Simulation summary

1. hexagonal C40 titanium disilicide: LDA heat of formation -0.6 eV per atom; vs expt.: TiSi2 (Fddd): formation enthalpy -160 kJ/mol (mass spectrometry)
2. tetragonal Ca3Re2O7 in I4/mmm, No. 139: OFR2 heat of formation -2.2 eV per atom
3. trigonal Sc3GeTe2 in P-3m1, No. 164: r2SCAN heat of formation -1.2 eV per atom
4. orthorhombic Ag3SbCl8 in C222, No. 21: r2SCAN+rVV10 heat of formation -0.8 eV per atom
5. Zr3Si2 in P4/mbm: r2SCAN heat of formation -0.9 eV per atom; vs expt.: formation enthalpy -92 kcal/mol (tetragonal)
6. orthorhombic Rh3Be5 in Cmmm, No. 65: r2SCAN heat of formation -0.6 eV per atom
7. hexagonal Ca2Ni3Ga in P63/mmc, No. 194: r2SCAN heat of formation -0.3 eV per atom
8. monoclinic GdInBr6 in C2, No. 5: r2SCAN+rVV10 heat of formation -1.5 eV per atom
9. hexagonal La3Mg3Ir2Pd in P-62m, No. 189: r2SCAN heat of formation -0.7 eV per atom
10. trigonal Cs3Gd2Cl9 in P-3m1, No. 164: r2SCAN+rVV10 heat of formation -2.6 eV per atom
11. monoclinic CuSe2 (copper diselenide) in C2/m, No. 12: r2SCAN heat of formation -0.1 eV per atom; vs expt.: CuSe2 (phase not stated): formation enthalpy -41.2 kJ/mol (298.15 K, mean of calorimetric and electrochemical values)
12. monoclinic Na2Ca3I8 in C2/m, No. 12: r2SCAN+rVV10 heat of formation -1.7 eV per atom
13. monoclinic Hg2OS in Cm, No. 8: LDA (remark: doubtful: it includes the strain energy of another functional's geometry) heat of formation -0.3 eV per atom
14. monoclinic Pb3Sn2ZnTe6 in C2/m, No. 12: r2SCAN heat of formation -0.4 eV per atom
15. cubic ScCo3C in Pm-3m, No. 221: GAM heat of formation 0.1 eV per atom
16. monoclinic K3La2NpS6 in C2/m, No. 12: r2SCAN+rVV10 heat of formation -2.1 eV per atom